First-principles data

Formula; Symmetry; Method; Formation energy [eV per atom]; experiment
hexagonal Ti₇Ni₃; P6₃mc, hexagonal; DFT-r2SCAN; -0.19; -
cubic RhGa; P2₁3, cubic; DFT-r2SCAN; -0.66; RhGa (Pm-3m): formation enthalpy -146.4 kJ/mol (powder, high-temperature direct synthesis calorimetry)